Simulation summary

Task: estimate the PBE result for ZrO2 in P63/mmc.
Answer: volume per atom 27.8 Å^3/atom
Experiment gives ZrO2 (P21/c) a volume of 11.74 Å³/atom (diffraction).

Task: estimate the r2SCAN result for HfMoB2 in Amm2.
Answer: volume per atom 11.4 Å^3/atom

Task: estimate the r2SCAN+rVV10 result for BaGeP2S6 in P21.
Answer: volume per atom 24.4 Å^3/atom

Task: estimate the r2SCAN+rVV10 result for Re2C in P63/mmc.
Answer: volume per atom 11.4 Å^3/atom

Q: What does SCAN give for GeSi3 in P3m1 (-0.5% uniaxial strain along [0001])?
A: The volume per atom is 20.6 Å^3/atom.

Task: estimate the PBEsol result for Hf3ScB8 in P6/mmm.
Answer: volume per atom 9.7 Å^3/atom

Q: What does r2SCAN give for Au3Zn2Sn in P-3m1?
A: The volume per atom is 18.6 Å^3/atom.

Q: What does r2SCAN+rVV10 give for CsMgPo3 in Cmcm?
A: The volume per atom is 40.1 Å^3/atom.

Q: What does r2SCAN+rVV10 give for Tl2Mn3Se4 in Cm?
A: The volume per atom is 25.2 Å^3/atom.

Q: What does PBE give for thallium hexachlorohafnate in I4/m?
A: The volume per atom is 31.1 Å^3/atom.

Task: estimate the optB86b-vdW result for lanthanum(III) fluoride in P63/mmc.
Answer: volume per atom 13.7 Å^3/atom
As measured, it has a volume of 13.70 Å³/atom (diffraction).

Task: estimate the r2SCAN result for Hf6NiGa2 in P-62m.
Answer: volume per atom 19.2 Å^3/atom

Task: estimate the PBEsol+D3(BJ) result for GaAlAs2 in P3m1 (at 2 gigapascals).
Answer: volume per atom 21.6 Å^3/atom

Task: estimate the PBEsol result for InGaO3 II.
Answer: volume per atom 11.6 Å^3/atom
Measurements on InGaO3 (P63/mmc) find a volume of 11.42 Å³/atom (diffraction).

Task: estimate the r2SCAN result for antifluorite dipotassium telluride.
Answer: volume per atom 45.5 Å^3/atom
Measurements on it find a volume of 46.50 Å³/atom (diffraction).

Q: What does r2SCAN+rVV10 give for Cs3HgH4F in I4/mcm?
A: The volume per atom is 22.7 Å^3/atom.

Task: estimate the PBE+D3 result for (S2Cl2)(POCl3) in P1.
Answer: volume per atom 28.2 Å^3/atom

Task: estimate the r2SCAN+rVV10 result for Li3AgTe4 in Pnma.
Answer: volume per atom 26.0 Å^3/atom

Task: estimate the r2SCAN result for Ba3CoH5 in I4/mcm.
Answer: volume per atom 17.6 Å^3/atom

Q: What does LDA give for NaNb2S4 in P2/m?
A: The volume per atom is 19.2 Å^3/atom.

Q: What does PBE give for ScTi2Zn2 in I4/mmm?
A: The volume per atom is 17.2 Å^3/atom.

Q: What does r2SCAN+U give for Cs2K2Ti3F12 in C2/m?
A: The volume per atom is 15.8 Å^3/atom.

Q: What does r2SCAN give for NaCrN2 in R-3m?
A: The volume per atom is 9.9 Å^3/atom.

Q: What does PET-OMAD-S (machine-learned potential) give for GaAlP2 in P-4m2?
A: The volume per atom is 20.3 Å^3/atom.